{"formula": "TaMoC2", "sg": "P-6m2", "case": "3 + 3 superlattice", "xc": "r2SCAN", "V/N [Å³/atom]": 10.9}
{"formula": "AlVO4 (aluminum vanadate)", "sg": "#12", "case": "300 K", "xc": "r2SCAN", "intragrain lattice thermal conductivity along a for a grain size of 100 nm [W m-1 K-1]": 7.8, "grain-interior phonon thermal conductivity parallel to b at 100 nm grain size [W m-1 K-1]": 12, "intragrain lattice thermal conductivity along c for a grain size of 100 nm [W m-1 K-1]": 5.8}
{"formula": "GaTlSeTe", "sg": "#187", "case": "ε_biax = -1.5% in the (0001) plane", "xc": "r2SCAN+D3(BJ)", "V/N [Å³/atom]": 29.7}
{"formula": "Mo-Cr-Fe compound Mo2Cr3Fe", "sg": "#166", "case": "external pressure of 4 GPa", "xc": "PBEsol", "softest optical mode frequency at q = 0 (negative if unstable) [1/cm]": 137.8}
{"formula": "barium lanthanum manganese selenide BaLa2MnSe5", "sg": "#140", "xc": "r2SCAN+rVV10", "vibrational free energy at 50 K [meV/atom]": 21, "vibrational free energy at 100 K [meV/atom]": 15, "vibrational free energy at 200 K [meV/atom]": -12, "vibrational free energy at 298 K [meV/atom]": -51, "vibrational free energy at 600 K [meV/atom]": -213, "vibrational free energy at 1000 K [meV/atom]": -488}
{"formula": "barium strontium iridium oxide Ba3SrIrO6", "sg": "#167", "case": "(02-21) face, O termination above O, BaSrO (out of BaSrO2) and O, from the bulk band edges", "xc": "HSE06", "surface ionization energy [eV]": 3.67}
{"formula": "C14H12Br2HgN2O4", "sg": "C2/c", "xc": "r2SCAN+rVV10", "NN H–C separation [Å]": 1.08, "NN C–O separation [Å]": 1.21, "NN N–C separation [Å]": 1.33, "NN C–C separation [Å]": 1.38, "NN N–Hg separation [Å]": 2.43, "NN Hg–Br separation [Å]": 2.52}
{"formula": "ceria (CeO2)", "case": "interstitial ruthenium (Ru(i))", "xc": "DD-RSH-CAM", "(3+/4+) level relative to the valence band maximum [eV]": 2.28, "(3+/4+) level's depth below the conduction band minimum [eV]": 2.67, "(2+/3+) level relative to the valence band maximum [eV]": 2.64, "(2+/3+) level's depth below the conduction band minimum [eV]": 2.31}
{"formula": "rubidium palladium antimonide RbPd5Sb3", "sg": "#63", "xc": "r2SCAN", "mass per unit volume [g cm⁻³]": 8.32, "energy above the convex hull of competing phases [meV/atom]": -3, "crystal binding energy relative to isolated atoms [eV atom⁻¹]": 3.71, "electronic DOS g(EF) [per eV per atom]": 0.39}
{"formula": "CoRu3", "sg": "P63/mmc", "xc": "r2SCAN", "bulk elastic modulus [GPa]": 289}
{"formula": "platinum indium boride Pt4InB", "sg": "#15", "xc": "r2SCAN", "B quadrupolar coupling constant CQ (absolute value) [MHz]": 0.465, "position of the highest-frequency peak in the boron NQR spectrum [MHz]": 0.237}
{"formula": "calcium manganese boride Ca2MnB10", "sg": "#55", "xc": "r2SCAN", "density of states at the Fermi energy [per eV per atom]": 0.048}
{"formula": "C12H16I3KMnO15", "sg": "#1", "measured": "volume 12.11 Å³/atom (296 K, diffraction)", "xc": "r2SCAN+U+rVV10", "V/N [Å³/atom]": 11.7}
{"formula": "BS", "sg": "P-3m1", "xc": "HSE06", "high-frequency dielectric constant": 5.58, "optical index n": 2.36, "linear birefringence": 0.618, "below-gap reflectance": 0.164, "high-frequency polarizability α∞ [Å³ per formula unit]": 4.01}
{"formula": "CdAg2SiTe4", "sg": "#121", "xc": "HSE06 + SOC", "ratio of a-axis electrical conductivity to relaxation time at 600 K without doping [×10¹⁸ per Ω m s]": 0.00037, "ratio of a-axis electrical conductivity to relaxation time at 900 K without doping [×10¹⁸ per Ω m s]": 0.014, "conductivity-to-relaxation-time ratio (undoped, c direction, 600 K) [×10¹⁸ per Ω m s]": 0.00034, "conductivity-to-relaxation-time ratio (undoped, c direction, 900 K) [×10¹⁸ per Ω m s]": 0.012}
{"formula": "chalcopyrite copper indium diselenide", "case": "uniaxial strain ∥ [110]: -1.6%", "measured": "unstrained CuInSe2 (chalcopyrite, I-42d): a = 5.782 Å, density 5.77 g/cm³", "xc": "r2SCAN", "unit cell dimension a [Å]": 5.757, "cell parameter along the c axis [Å]": 11.79, "mass per unit volume [g cm⁻³]": 5.716, "mean nearest-neighbour distance [Å]": 2.466, "shortest Cu–X distance (X in the first shell) [Å]": 2.416, "largest Cu–ligand distance in the first coordination shell [Å]": 2.419}